Simulation summary

Q: What does r²SCAN give for SrGa2P2 (P6_3/mmc, hexagonal) (300 K)?
A: The κph ∥ a is 12 W m-1 K-1, the κph ∥ b is 12 W m-1 K-1 and the κL along c is 7.5 W m-1 K-1.

Q: What does r²SCAN give for CeMnAsO (P4/nmm) (at 600 K)?
A: The κph ∥ a is 5.0 W m-1 K-1, the κph ∥ b is 5.0 W m-1 K-1 and the κL along c is 1.8 W m-1 K-1.

Q: What does r²SCAN give for 4H-SiC (600 K)?
A: The κph ∥ a is 160 W m-1 K-1, the κph ∥ b is 160 W m-1 K-1 and the κL along c is 120 W m-1 K-1.

Task: estimate the r²SCAN result for LaO2 (P-1, triclinic) (300 K).
Answer: lattice thermal conductivity κL 3.3 W m-1 K-1, lattice thermal conductivity without isotope scattering 3.3 W m-1 K-1, lattice thermal conductivity at a crystallite size of 100 nm 2.5 W m-1 K-1, phonon thermal diffusivity Dph 1.6 mm²/s and CV 2.14 MJ/(m³ K)

Q: What does r²SCAN+rVV10 give for MgGa2TeSe3 (P1, triclinic) (600 K)?
A: The lattice thermal conductivity κL is 2.9 W m-1 K-1, the lattice thermal conductivity without isotope scattering is 2.9 W m-1 K-1, the lattice thermal conductivity at a crystallite size of 100 nm is 1.9 W m-1 K-1, the phonon thermal diffusivity Dph is 1.9 mm²/s, the CV is 1.52 MJ/(m³ K) and the heat-capacity-weighted mean anharmonic linewidth relative to frequency (%) is 2.1.

Q: What does r²SCAN give for KPrO2 (R-3m, rhombohedral) (600 K)?
A: The lattice thermal conductivity κL is 2.8 W m-1 K-1, the lattice thermal conductivity without isotope scattering is 2.8 W m-1 K-1, the lattice thermal conductivity at a crystallite size of 100 nm is 2.3 W m-1 K-1, the phonon thermal diffusivity Dph is 1.3 mm²/s, the CV is 2.21 MJ/(m³ K) and the heat-capacity-weighted mean anharmonic linewidth relative to frequency (%) is 6.4.

Task: estimate the r²SCAN+rVV10 result for RbVP2S7 (C2, monoclinic) (300 K).
Answer: κph ∥ a 1.3 W m-1 K-1, κph ∥ b 0.74 W m-1 K-1 and κL along c 0.47 W m-1 K-1

Q: What does r²SCAN give for SrScSi4N7 (P63mc) (at 300 K)?
A: The lattice thermal conductivity κL is 12 W m-1 K-1, the lattice thermal conductivity without isotope scattering is 12 W m-1 K-1, the lattice thermal conductivity at a crystallite size of 100 nm is 7.0 W m-1 K-1, the phonon thermal diffusivity Dph is 5.2 mm²/s, the CV is 2.28 MJ/(m³ K) and the heat-capacity-weighted mean anharmonic linewidth relative to frequency (%) is 0.74.

Task: estimate the r²SCAN result for NaTmS2 (R-3m, rhombohedral) (300 K).
Answer: lattice thermal conductivity κL 4.5 W m-1 K-1, lattice thermal conductivity without isotope scattering 4.5 W m-1 K-1, lattice thermal conductivity at a crystallite size of 100 nm 3.2 W m-1 K-1, phonon thermal diffusivity Dph 2.6 mm²/s, CV 1.76 MJ/(m³ K) and heat-capacity-weighted mean anharmonic linewidth relative to frequency (%) 1.9

Task: estimate the r²SCAN result for Na2CuP (Cmcm, orthorhombic) (300 K).
Answer: lattice thermal conductivity κL 3.0 W m-1 K-1, lattice thermal conductivity without isotope scattering 3.1 W m-1 K-1, lattice thermal conductivity at a crystallite size of 100 nm 2.6 W m-1 K-1, phonon thermal diffusivity Dph 1.5 mm²/s, CV 2.00 MJ/(m³ K) and heat-capacity-weighted mean anharmonic linewidth relative to frequency (%) 2.6

Q: What does r²SCAN give for Ho3CuGeS7 (P63) (at 300 K)?
A: The κph ∥ a is 1.8 W m-1 K-1, the κph ∥ b is 1.8 W m-1 K-1 and the κL along c is 2.1 W m-1 K-1.

Task: estimate the r²SCAN result for Zn2AlO2N (Cmc2_1, orthorhombic) (300 K).
Answer: κph ∥ a 24 W m-1 K-1, κph ∥ b 27 W m-1 K-1 and κL along c 26 W m-1 K-1

Q: What does r²SCAN give for Ag3BiCd2O6 (C2/m, monoclinic) (300 K)?
A: The κph ∥ a is 3.4 W m-1 K-1, the κph ∥ b is 3.7 W m-1 K-1 and the κL along c is 8.1 W m-1 K-1.

Task: estimate the r²SCAN result for Sr3MgSi2O8 (C2/c) (at 600 K).
Answer: κph ∥ a 1.5 W m-1 K-1, κph ∥ b 1.3 W m-1 K-1 and κL along c 1.4 W m-1 K-1

Task: estimate the r²SCAN result for GaAl3N4 (Pm) (at 300 K).
Answer: κph ∥ a 120 W m-1 K-1, κph ∥ b 180 W m-1 K-1 and κL along c 130 W m-1 K-1

Task: estimate the r²SCAN result for M'-LuTaO4 (P2/c) (at 600 K).
Answer: lattice thermal conductivity κL 2.7 W m-1 K-1, lattice thermal conductivity without isotope scattering 2.7 W m-1 K-1, lattice thermal conductivity at a crystallite size of 100 nm 2.4 W m-1 K-1, phonon thermal diffusivity Dph 0.83 mm²/s, CV 3.21 MJ/(m³ K) and heat-capacity-weighted mean anharmonic linewidth relative to frequency (%) 5.0

Q: What does r²SCAN+rVV10 give for Mn2SnS6 (C2/m, monoclinic) (600 K)?
A: The κph ∥ a is 2.5 W m-1 K-1, the κph ∥ b is 11 W m-1 K-1 and the κL along c is 4.5 W m-1 K-1.

Q: What does r²SCAN give for InSiP3 (Pnma, orthorhombic) (600 K)?
A: The lattice thermal conductivity κL is 1.8 W m-1 K-1, the lattice thermal conductivity without isotope scattering is 1.8 W m-1 K-1, the lattice thermal conductivity at a crystallite size of 100 nm is 1.4 W m-1 K-1, the phonon thermal diffusivity Dph is 0.95 mm²/s, the CV is 1.93 MJ/(m³ K) and the heat-capacity-weighted mean anharmonic linewidth relative to frequency (%) is 3.3.

Q: What does r²SCAN give for CuP2 (P2_1/c, monoclinic) (300 K)?
A: The lattice thermal conductivity κL is 2.9 W m-1 K-1, the lattice thermal conductivity without isotope scattering is 2.9 W m-1 K-1, the lattice thermal conductivity at a crystallite size of 100 nm is 1.9 W m-1 K-1, the phonon thermal diffusivity Dph is 1.3 mm²/s, the CV is 2.23 MJ/(m³ K) and the heat-capacity-weighted mean anharmonic linewidth relative to frequency (%) is 3.0.
When it is measured, the thermal conductivity is 3.57 W/(m K) (single crystal, along a, 300 K, less the electrons' part, steady-state comparative method).

Q: What does r²SCAN give for VPt8 (I4/mmm, tetragonal) (600 K) (remark: metallic, and in good metals electrons carry most of the heat; the lattice part leaves out scattering by electrons, so may be too high)?
A: The lattice thermal conductivity κL is 2.1 W m-1 K-1, the lattice thermal conductivity without isotope scattering is 2.1 W m-1 K-1, the lattice thermal conductivity at a crystallite size of 100 nm is 1.9 W m-1 K-1, the phonon thermal diffusivity Dph is 0.78 mm²/s, the CV is 2.74 MJ/(m³ K) and the heat-capacity-weighted mean anharmonic linewidth relative to frequency (%) is 3.6.

Task: estimate the r²SCAN+rVV10 result for K2PrCl5 (Pnma, orthorhombic) (300 K).
Answer: lattice thermal conductivity κL 0.80 W m-1 K-1, lattice thermal conductivity without isotope scattering 0.81 W m-1 K-1, lattice thermal conductivity at a crystallite size of 100 nm 0.71 W m-1 K-1, phonon thermal diffusivity Dph 0.55 mm²/s, CV 1.46 MJ/(m³ K) and heat-capacity-weighted mean anharmonic linewidth relative to frequency (%) 4.3

Q: What does r²SCAN give for KBa3NbO6 (R-3c) (at 300 K)?
A: The lattice thermal conductivity κL is 2.8 W m-1 K-1, the lattice thermal conductivity without isotope scattering is 2.8 W m-1 K-1, the lattice thermal conductivity at a crystallite size of 100 nm is 2.0 W m-1 K-1, the phonon thermal diffusivity Dph is 1.4 mm²/s, the CV is 2.05 MJ/(m³ K) and the heat-capacity-weighted mean anharmonic linewidth relative to frequency (%) is 2.8.

Task: estimate the r²SCAN+rVV10 result for Rb3Cu2Cl7 (Ccce, orthorhombic) (300 K).
Answer: κph ∥ a 0.64 W m-1 K-1, κph ∥ b 0.55 W m-1 K-1 and κL along c 0.64 W m-1 K-1

Q: What does r²SCAN give for MgSiO3 (Pbca) (at 600 K)?
A: The κph ∥ a is 5.2 W m-1 K-1, the κph ∥ b is 3.3 W m-1 K-1 and the κL along c is 2.7 W m-1 K-1.

Q: What does r²SCAN give for triclinic CuWO4 (300 K)?
A: The lattice thermal conductivity κL is 7.1 W m-1 K-1, the lattice thermal conductivity without isotope scattering is 7.2 W m-1 K-1, the lattice thermal conductivity at a crystallite size of 100 nm is 4.8 W m-1 K-1, the phonon thermal diffusivity Dph is 2.6 mm²/s, the CV is 2.76 MJ/(m³ K) and the heat-capacity-weighted mean anharmonic linewidth relative to frequency (%) is 1.6.

Q: What does r²SCAN+U give for Mg5VO6 (C2/m, monoclinic) (300 K)?
A: The κph ∥ a is 33 W m-1 K-1, the κph ∥ b is 29 W m-1 K-1 and the κL along c is 32 W m-1 K-1.

Task: estimate the r²SCAN result for Mg2GaSbO6 (R3, rhombohedral) (600 K).
Answer: κph ∥ a 5.4 W m-1 K-1, κph ∥ b 5.4 W m-1 K-1 and κL along c 6.1 W m-1 K-1

Q: What does r²SCAN give for ErVO4 (I4_1/a, tetragonal) (600 K)?
A: The κph ∥ a is 3.7 W m-1 K-1, the κph ∥ b is 3.7 W m-1 K-1 and the κL along c is 3.1 W m-1 K-1.

Task: estimate the r²SCAN result for Zn3Sn2O7 (Cmc2_1, orthorhombic) (600 K).
Answer: κph ∥ a 3.2 W m-1 K-1, κph ∥ b 3.2 W m-1 K-1 and κL along c 3.2 W m-1 K-1

Q: What does r²SCAN give for GdTaO4 (P2/c, monoclinic) (600 K)?
A: The κph ∥ a is 4.0 W m-1 K-1, the κph ∥ b is 2.8 W m-1 K-1 and the κL along c is 4.0 W m-1 K-1.

Task: estimate the r²SCAN result for GaRhS3 (Pnma, orthorhombic) (600 K).
Answer: lattice thermal conductivity κL 9.8 W m-1 K-1, lattice thermal conductivity without isotope scattering 9.9 W m-1 K-1, lattice thermal conductivity at a crystallite size of 100 nm 6.1 W m-1 K-1, phonon thermal diffusivity Dph 5.1 mm²/s, CV 1.92 MJ/(m³ K) and heat-capacity-weighted mean anharmonic linewidth relative to frequency (%) 1.3

Q: What does r²SCAN+U give for CoCrSbO6 (P4_2nm, tetragonal) (300 K)?
A: The κph ∥ a is 21 W m-1 K-1, the κph ∥ b is 21 W m-1 K-1 and the κL along c is 23 W m-1 K-1.